DFT results

When Ba12MgAu7 (space group R-3, no. 148) is calculated with DFT-r2SCAN, the calculated electronic band gap is 0.00 eV.
We ran rVV10 on C4H5NO4S (space group P-1, no. 2) and found that its cell parameter along the b axis is 7.319 angstrom, its cell length c is 7.550 angstrom, its crystal density is 1.820 g/cm³ and its average nearest-neighbor distance is 1.217 angstrom. When it is measured, a = 6.331, b = 7.472, c = 7.715 Å (150 K, X-ray diffraction, on the paper's own axes).